DFT results

r²SCAN gives Ca4MgTl5 [P4/mmm] a density of 7.26 g/cm³, an energy above competing phases of 17 meV/atom, a cohesive energy of 2.48 eV/atom and a states at Fermi level of 0.46 per eV per atom.

LDA predicts that lanthanum yttriate [P3m1, #156] has a computed smallest direct gap of 4.304 eV.

a learned potential, quasi-harmonic to first order, on a structure that the potential relaxed and DFT didn't predicts that Ca<sub>2</sub>La<sub>2</sub>Sb<sub>3</sub> [I2<sub>1</sub>3, #199] has a mean linear thermal expansion at 300 K by a learned potential of 12.7 10⁻⁶/K, a mean linear thermal expansion from 300 to 1000 K by a learned potential of 12.9 10⁻⁶/K, a mean Grüneisen parameter at 300 K by a learned potential of 1.51, a thermal pressure coefficient at 300 K by a learned potential of 1.94 MPa/K, a thermal expansion along a at 300 K by a learned potential of 12.7 10⁻⁶/K and a thermal expansion along b at 300 K by a learned potential of 12.7 10⁻⁶/K.

r2SCAN+rVV10 gives NiP8 [C2/m] a density of 3.20 g/cm³ and a cohesive energy of 3.81 eV/atom.

LDA predicts that TeS<sub>3</sub> [R-3c, #167] has a density of states within about 0.2 eV of the Fermi level of 0.602 states/eV per atom.

r²SCAN predicts that L12 LuPt<sub>3</sub> has a phonon-limited resistivity at 300 K of 15.3 μΩ cm.

PET-OMAD-S (machine-learned potential) gives D022 TaAl3 [I4/mmm] a volume of 15.6 Å³ per atom. When it is measured, the volume is 15.75 Å³/atom (293 K, diffraction).

r²SCAN gives KSrPd<sub>3</sub>Au [R3m, #160] a magnetic moment of 0.00 μB per atom.